Simulation summary

r2SCAN run on CaCu5-type LaNi5 finished: atomic volume = 14.0 Å3/atom [experiment: volume = 14.46 Å³/atom (diffraction)]
PBEsol run on VWMoMn (P42/mmc) finished: atomic volume = 13.6 Å3/atom
harmonic phonons (r2SCAN, with PBEsol+U's Born charges) run on monoclinic RbCu9HgMnSb4S13 (C2) finished: lowest optical phonon frequency ω_opt(Γ) in r2SCAN (< 0 if imaginary) = -22 1/cm, highest optical phonon frequency at the Gamma point calculated with r2SCAN without LO/TO splitting = 362 1/cm, r2SCAN frequency of the softest cell-doubling mode (imaginary shown as negative) = -19 1/cm, max. imag. phonon freq. (r2SCAN, listed as negative, 0 if none) = -22 1/cm, maximum phonon frequency (r2SCAN) = 366 1/cm
r2SCAN run on Ba2MgIrO6 (Fm-3m), at 300 K finished: phonon frequency below which 50% of the heat is carried for a grain size of 100 nm = 81 1/cm, phonon frequency below which 90% of the heat is carried for a grain size of 100 nm = 205 1/cm
r2SCAN with HSE06 band edges run on α-TeO2 (P41212), Sn incorporated on the Te sublattice, under the most favorable growth conditions for the defect (remark: further charges may be stable) finished: defect formation energy at mid-gap = 2.20 eV
r2SCAN run on orthorhombic Y3O4Cl (Cmcm) finished: B_0 = 111 GPa
r2SCAN run on Ru4Al3B2 (P4/mmm) finished: Drude plasma energy ħΩ_p = 3.31 eV, RMS Fermi velocity = 4.50 ×10⁵ m/s, electrical resistivity times electron MFP = 22.2 ×10⁻¹⁶ Ω m², ω_p,min = 2.79 eV, maximum plasma frequency = 4.15 eV, product of resistivity and electron mean free path along the most favourable axis = 13.9 ×10⁻¹⁶ Ω m²
HSE06+SOC run on monoclinic Ca2GaNbO6 (C2/m), electrons in the conduction band finished: Seebeck coefficient at room temperature and a carrier concentration of 1e+18 cm⁻³ = -544 μV/K, Seebeck coefficient at room temperature and a carrier concentration of 1e+19 cm⁻³ = -351 μV/K, Seebeck coefficient at room temperature and a carrier concentration of 1e+20 cm⁻³ = -189 μV/K, Seebeck coefficient at room temperature and a carrier concentration of 1e+21 cm⁻³ = -83 μV/K
r2SCAN run on Zr3Pd3Zn2 (P63/mcm) finished: resistivity–mean free path product along the worst axis = 18.4 ×10⁻¹⁶ Ω m²
PBEsol+DMFT at 600 K with a fixed double counting, paramagnetic run on VAl4C4 (P21/m), double counting: fixed, bands: pbesol, kelvin: 600 finished: charge gap of the paramagnetic DMFT solution = 0.0 eV, effective mass enhancement from dynamical mean-field theory = 1.41, coefficient of the T-linear electronic heat capacity per formula unit in DMFT = 15.3 mJ/(mol K²), maximum persistent local moment μ_loc (one Cartesian component, paramagnetic DMFT) = 0.51 Bohr magnetons, maximum instantaneous local moment along a single axis (DMFT) = 1.85 Bohr magnetons
r2SCAN+rVV10 shifted to the HSE06 gap run on VS2Cl2 (C2/m) finished: computed blueshift of the absorption onset from the bandgap = 0.29 eV, direct absorption edge (α = 10 μm⁻¹) = 3.64 eV, α_direct at λ = 589 nm = 0.00 per μm, ideal solar cell efficiency η (thickness L = 0.5 μm, direct absorption) = 6.8 %
HSE06 run on monoclinic BiPdIn2S6 (P21/m) finished: computed electronic band gap = 0.00 eV
r2SCAN run on Ta3Ni2Pt3 (Immm) finished: 5d-projected local density of states at the Fermi level per eV per tantalum atom = 0.93, 3d-projected local density of states at the Fermi level per eV per nickel atom = 0.90, 5d-projected local density of states at the Fermi level per eV per platinum atom = 0.35
r2SCAN+U+rVV10 run on orthorhombic TlFeI3 (Pnma) finished: net magnetization = 0.00 Bohr magnetons per atom
r2SCAN+rVV10 run on cubic Ca6ZrSe8 (Fm-3m) finished: convex hull distance ΔE_hull = 12 meV per atom, cohesive energy = 4.90 eV atom⁻¹, volumetric mass density = 3.98 g/cm³
r2SCAN+rVV10 run on orthorhombic K2SeS2 (Cmc21) finished: principal EFG component V_zz at the Se site = -65.3 ×10²¹ V/m², asymmetry parameter of the electric field gradient at Se = 0.33, principal EFG component V_zz at the S site = 25.3 ×10²¹ V/m², asymmetry parameter of the electric field gradient at S = 0.04, abs(C_Q) for S = 42.4 MHz, highest S NQR frequency = 21.2 MHz